Computed values

According to DFT (PBEsol), LuSi2TaO8 (I-4) has a lowest optical phonon at the zone centre (negative if imaginary) of 141.9 cm⁻¹, a mean electronic relative permittivity of 4.597, a mean lattice thermal conductivity at 300 K of 10.89 W/(m K), a lattice thermal conductivity across the c axis at 300 K of 12.37 W/(m K), a lattice thermal conductivity along the c axis at 300 K of 7.933 W/(m K) and a mean lattice thermal conductivity at 300 K with a single isotope of each element of 10.90 W/(m K).
According to DFT (PBEsol), La6Sb2BiAs3 (C2) has a volume of 31 Å³/atom.
At the r2SCAN meta-GGA level, Ag3Mn(IO3)6 (P-1) shows a volume of 15 Å³/atom. In experiments on it, the volume is 14.88 Å³/atom (293 K, diffraction).
At the r2SCAN+rVV10 level, Ra2HgO2Br2 (C2/m) shows an electron mass (at 11° from a) of 0.41 m_e, an electron mass (along b) of 0.46 m_e and an electron mass (at 11° from the normal to the ab plane) of 0.48 m_e.
At the r2SCAN+DMFT at 600 K with a fixed double counting, paramagnetic, with an assumed rate for phonons level, Fe7Ga3 (C2/m) shows a resistivity at 600 K by DMFT of 125 μΩ cm and a Seebeck coefficient at 600 K by DMFT of -2.7 μV/K.
At the r2SCAN+rVV10 level, MnPd2O6 (P-31m) shows a highest phonon frequency of 631 cm-1, a highest longitudinal phonon frequency at gamma of 631 cm-1, a mean phonon frequency of 426 cm-1, a Debye temperature of the mean phonon frequency of 817 K, a widest phonon gap of 37 cm-1 and a zero point energy of 79.2 meV/atom.
According to r2SCAN meta-GGA, CsZn3F9 (P6/mmm) has a plasma frequency of 2.63 eV, a rms Fermi velocity of 3.20 ×10⁵ m/s, a resistivity times mean free path of 23.2 ×10⁻¹⁶ Ω m², a lowest plasma frequency of 2.38 eV, a highest plasma frequency of 3.09 eV and a resistivity times mean free path along best axis of 17.0 ×10⁻¹⁶ Ω m².
At the r2SCAN meta-GGA level, SrP8N14 (Cmcm) (at a temperature of 600 K) shows a median speed (heat carriers along the worst direction) of 2.8 km/s and a median lifetime (heat carriers along the worst direction) of 16 ps.
According to r2SCAN meta-GGA, the (210) surface of Sc2Rh5AlB2 (P4/mbm) (ending in Rh2B2 over Rh) has a work function of 4.8 eV.
According to r2SCAN meta-GGA, TiAl2 (010) (Cmmm) (outermost layer Al, subsurface Ti) has a surface energy of 1.7 J/m2.
According to r2SCAN with HSE06 band edges, a substitutional carbon impurity at the nitrogen site in ScWN3 (R3c) (chemical potentials set by the host's decomposition products) (remark: further charges may be stable) has a formation energy with Fermi level at valence band top (charge +3) of -1.75 eV, a formation energy with Fermi level at valence band top (charge +1) of 1.89 eV, a formation energy with Fermi level at valence band top (charge 0) of 4.05 eV and a formation energy with Fermi level at valence band top (charge -1) of 5.12 eV.
At the r2SCAN meta-GGA level, ScZrSe2 (Imm2) shows an absorption of a small sphere in water (400 to 700 nm) of 15 μm²/μm³ and an absorption of a small sphere in water (700 to 1350 nm) of 5.6 μm²/μm³.
At the r2SCAN+rVV10 level, PdRu2Nb4Te12 (C2/m) shows a formation energy of -0.5 eV/atom.
According to PET-OMAD-S (machine-learned potential), Na3SbS4 (P-43m) has a formation energy of -0.7 eV/atom.
At the HSE06 with spin–orbit coupling level, free carriers (electrons) in BaC2 (C2/c) shows a highest power factor over relaxation time (with a coefficient of at least 100 microvolt per K, 900 K) of 21 ×10¹⁰ W/(m K² s).
According to r2SCAN meta-GGA, RbCuCl2 (P4/nmm) (remark: without LO-TO splitting) has a highest zone-center phonon frequency of 253 cm-1.